{"compound": "IrS2", "space_group": "P-3m1, trigonal", "method": "rev-vdW-DF2", "energy of formation [eV/atom]": -0.35, "experiment": "IrS2 (Pnma): formation enthalpy = -138 kJ/mol, or -0.4768 eV/atom"}
{"compound": "EuCu4Ga", "space_group": "Cmmm", "method": "DFT-r2SCAN", "energy of formation [eV/atom]": -0.22}
{"compound": "ErPt2 Laves phase", "method": "DFT-r2SCAN", "energy of formation [eV/atom]": -1.21, "experiment": "formation enthalpy = -323.3 kJ/mol (powder, direct synthesis calorimetry)"}
{"compound": "α-cristobalite SiO2", "space_group": "P41212", "method": "r2SCAN+rVV10", "energy of formation [eV/atom]": -3.04, "experiment": "formation enthalpy = -215.95 kcal/mol, or -3.1215 eV/atom (β-cristobalite, 298 K, low-temperature form, below 523 K)"}
{"compound": "BeAl2O4", "space_group": "Pmma, orthorhombic", "method": "DFT-r2SCAN", "energy of formation [eV/atom]": -3.15, "experiment": "BeAl2O4 (Pnma): formation enthalpy = -2301 kJ/mol (298 K)"}
{"compound": "TaNi2Sn", "space_group": "Fm-3m, cubic", "method": "DFT-HSE06", "energy of formation [eV/atom]": -0.26}
{"compound": "Y3RhO", "space_group": "Cmcm, orthorhombic", "method": "DFT-r2SCAN", "energy of formation [eV/atom]": -1.62}
{"compound": "CaC2", "space_group": "P4_2/mnm, tetragonal", "method": "DFT (LDA)", "energy of formation [eV/atom]": 0.16, "experiment": "CaC2 (I4/mmm): formation enthalpy = -62.7 kJ/mol (298 K)"}
{"compound": "YNiHgSi2", "space_group": "I-4m2, tetragonal", "method": "DFT (LDA)", "energy of formation [eV/atom]": -0.48}
{"compound": "Pr2C2H", "space_group": "P2_1/m, monoclinic", "method": "DFT-r2SCAN", "energy of formation [eV/atom]": -0.42}
{"compound": "Zr5IrIn4", "space_group": "P4/mmm", "method": "DFT-PBEsol", "energy of formation [eV/atom]": -0.48}
{"compound": "MgSb3O6", "space_group": "R-3, rhombohedral", "method": "r2SCAN+rVV10", "energy of formation [eV/atom]": -1.61}
{"compound": "Hf3SnC2 MAX phase", "method": "PET-MAD-S 1.6 (machine-learned potential)", "energy of formation [eV/atom]": -0.98}
{"compound": "TlV2TeO8", "space_group": "C2/m, monoclinic", "method": "DFT-r2SCAN", "energy of formation [eV/atom]": -1.85}
{"compound": "Cu4Ba2SrCaBi4", "space_group": "C2/m, monoclinic", "method": "DFT-HSE06", "energy of formation [eV/atom]": -0.69}
{"compound": "NaBa3TaS6", "space_group": "R-3c, rhombohedral", "method": "r2SCAN+rVV10", "energy of formation [eV/atom]": -1.99}
{"compound": "Au4GaSn", "space_group": "Cmc2_1, orthorhombic", "method": "DFT-r2SCAN", "energy of formation [eV/atom]": -0.07}
{"compound": "LiSc2O3", "space_group": "Immm, orthorhombic", "method": "DFT-r2SCAN", "energy of formation [eV/atom]": -3.20}
{"compound": "FrLuMnSe3", "space_group": "Cmcm", "method": "r2SCAN+rVV10", "energy of formation [eV/atom]": -1.63}
{"compound": "Ag2WO4", "space_group": "P-1", "method": "DFT-r2SCAN", "energy of formation [eV/atom]": -1.42, "experiment": "Ag2WO4 (phase not stated): formation enthalpy = -965.71 kJ/mol"}
{"compound": "BiAsSe3", "space_group": "R3m, rhombohedral", "system": "2D form, 1 ML", "method": "rVV10", "energy of formation [eV/atom]": -0.14}
{"compound": "La5NiTe2", "space_group": "Pbam, orthorhombic", "method": "OFR2", "remark": "doubtful: it includes the strain energy of another functional's geometry", "energy of formation [eV/atom]": -0.94}
{"compound": "CrZn3P4", "space_group": "P2_1/c, monoclinic", "method": "r2SCAN+rVV10", "energy of formation [eV/atom]": -0.20}
{"compound": "La2FeZnO6", "space_group": "R-3, rhombohedral", "method": "DFT-HSE06", "energy of formation [eV/atom]": -2.49}
{"compound": "HgCl2", "space_group": "Pnma, orthorhombic", "method": "rVV10", "energy of formation [eV/atom]": -0.74, "experiment": "formation enthalpy = -55 kcal/mol (HgCl2 type, 298 K)"}
{"compound": "Al2C4As2N2H16S7", "space_group": "C2/c, monoclinic", "method": "r2SCAN+rVV10", "energy of formation [eV/atom]": -0.40}
{"compound": "Ba2GeSbSe5", "space_group": "Cmc21", "method": "r2SCAN+rVV10", "energy of formation [eV/atom]": -1.27}
{"compound": "NaV2O4", "space_group": "Pmmn, orthorhombic", "method": "r2SCAN+U", "energy of formation [eV/atom]": -2.40}
{"compound": "Be5H2Se4", "space_group": "I-4, tetragonal", "method": "DFT-r2SCAN", "energy of formation [eV/atom]": -0.61}
{"compound": "LaTi0.25Co0.75O3", "space_group": "Pnma, orthorhombic", "system": "random substitutional alloy", "method": "r2SCAN+U", "energy of formation [eV/atom]": -2.88}
{"compound": "SnSi2C2", "space_group": "R3m, rhombohedral", "method": "PET-OMAD-S (machine-learned potential)", "remark": "doubtful: it includes the strain energy of another functional's geometry", "energy of formation [eV/atom]": 0.30}
{"compound": "Ga2SbOCl7", "space_group": "P21/m", "method": "r2SCAN+rVV10", "energy of formation [eV/atom]": -1.39}